First-principles data

Within r²SCAN+rVV10, Ti(CO3)2 (titanium(IV) carbonate) in No. 122 is found to have a heat of formation of -1.9 eV per atom.

Within r²SCAN, CuInS2 in R3m is found to have an In quadrupolar coupling constant CQ (absolute value) of 39.0 MHz and an In NQR frequency ν_NQR (highest line) of 6.50 MHz.

Mg9Si5 (magnesium silicide) in No. 176 was studied in HSE06, where its computed band gap Eg equals 0.2 eV.

BaAgSb in P63/mmc was studied in HSE06, where its computed band gap Eg equals 0.5 eV.

F_{Te} in AgCdAlTe3 (silver cadmium aluminum telluride) in No. 8 (Wyck. 2a, frac. coords. 0.5 0 0.26) was studied in HSE06, where its transition level ε(-/+) measured from the VBM equals 1.10 eV and its transition level ε(-/+) measured down from the CBM equals 0.23 eV.

MnSiO3 (manganese(II) metasilicate) in No. 148 was studied in r²SCAN+U, where its shear modulus μ equals 85 GPa and its Young's modulus equals 224 GPa.

Within r²SCAN, intermetallic TiRuIrIn in No. 216 is found to have a density of electronic states at εF of 0.062 per eV per atom.

ZnPtF6 (zinc platinum fluoride) in No. 148 was studied in r²SCAN, where its Fröhlich α (electrons) equals 4.39, its electron-polaron binding energy Eb equals 225 meV, its polaron-renormalized electron effective mass equals 9.2 m_e, its Fröhlich polaron coupling constant for holes equals 4.97, its polaron binding energy Ep (holes) equals 257 meV and its effective longitudinal optical phonon frequency equals 48 meV.

Within r²SCAN+rVV10, BiBr11 (bismuth bromide) in No. 2 is found to have an atomic volume of 36 Å3/atom.

CoNi3Si8 in Pm-3m was studied in r²SCAN, where its electron-phonon mass enhancement parameter λ equals 0.162 and its electron mean free path λ (300 K) equals 29.82 nm.

intermetallic Ca3HfRh4 in No. 123 was studied in r²SCAN, where its elastic stiffness C11 equals 161 GPa, its elastic stiffness C12 equals 66.1 GPa, its elastic stiffness C13 equals 68.6 GPa, its elastic stiffness C33 equals 124 GPa, its elastic stiffness C44 equals 41.5 GPa and its elastic stiffness C66 equals 43.0 GPa.

Within r²SCAN, intermetallic YZnAl3 in No. 107 is found to have an unscreened intraband plasma energy of 3.93 eV, a smallest principal Drude plasma energy ħω_p of 3.84 eV, a first (lowest) plasmon energy of 14.19 eV, an opaque-surface solar absorptance α_sol of 38 %, a fraction of daylight transmitted by a 10-nm-thick film of 15 % and a hyperbolic bandwidth of 0.00 eV.

Electrons in O2S3Sb2Sr2 in No. 12 was studied in HSE06 + spin-orbit coupling, where its 600 K Seebeck coefficient when doped to 1e+18 carriers per cubic centimeter equals -590 uV/K, its 600 K Seebeck coefficient when doped to 1e+19 carriers per cubic centimeter equals -394 uV/K, its 600 K Seebeck coefficient when doped to 1e+20 carriers per cubic centimeter equals -210 uV/K and its 600 K Seebeck coefficient when doped to 1e+21 carriers per cubic centimeter equals -64 uV/K.

Within r²SCAN with HSE06 band edges, Zn_{Ga} in KGaH4 (potassium tetrahydrogallate) in No. 62 (atomic chemical potentials pinned by the products of host decomposition) (remark: further charges may be stable) is found to have a formation energy in the +1 charge state with the Fermi level at the valence band maximum of -1.90 eV and a formation energy in the -1 charge state with the Fermi level at the valence band maximum of 4.83 eV.

Cl3FSi in No. 62 was studied in r²SCAN+rVV10 shifted to the HSE06 gap, where its refractive index along the a axis at 589 nm equals 1.52, its refractive index at 589 nm for light polarized along b equals 1.61 and its refractive index nc at 589 nm equals 1.60.

B1 indium mononitride ((110) biaxial strain, ε = -1.6%) was studied in rSCAN, where its atomic volume equals 12 Å3/atom. Measurements on unstrained InN (P63mc) find a volume of 15.39 Å³/atom (diffraction).

CaRuIrP2 in I-4m2 was studied in r²SCAN, where its real part of the dielectric constant at a wavelength of 633 nm equals 5.8 and its ε2 at 633 nm equals 18.

C27H33N3O5 in No. 1 was studied in r²SCAN+rVV10, where its E_hull equals 150 meV atom⁻¹, its cohesion energy equals 4.83 eV per atom and its ρ_calc equals 1.41 g/cm^3.

Ca5Si3 in I4/mcm was studied in r²SCAN, where its vibrational free energy at 50 K equals 33 meV atom⁻¹, its vibrational free energy at 100 K equals 30 meV atom⁻¹, its vibrational free energy at 200 K equals 13 meV atom⁻¹, its vibrational free energy at 298 K equals -15 meV atom⁻¹, its vibrational free energy at 600 K equals -142 meV atom⁻¹ and its vibrational free energy at 1000 K equals -370 meV atom⁻¹.

Within HSE06, TlYSe2 (thallium yttrium selenide) in No. 166 is found to have a computed band gap Eg of 1.8 eV.

F_{O} in Bi2Al4O9 (bismuth aluminum oxide) in No. 55 (4g site at (0.14, 0.07, 0)) was studied in r²SCAN with HSE06 band edges (remark: further charges may be stable), where its transition level ε(0/+) measured from the VBM equals 3.54 eV and its transition level ε(0/+) measured down from the CBM equals 0.56 eV.

Within r²SCAN+U, SrMn(PO4)2 in P-3 is found to have a mean Mn spin moment together with the spin it induces in its surroundings of 3 Bohr magnetons.

BaZnOS (barium zinc oxysulfide) in No. 186 was studied in BLYP, where its computed minimum direct band gap equals 2.486 eV.

Within r²SCAN+U, neutral v_{O} in SrV4O10 (strontium vanadium oxide) in No. 2 (2i site at (0.08, 0.96, 0.84), O-rich conditions) is found to have a change in net magnetisation of 2 Bohr magnetons.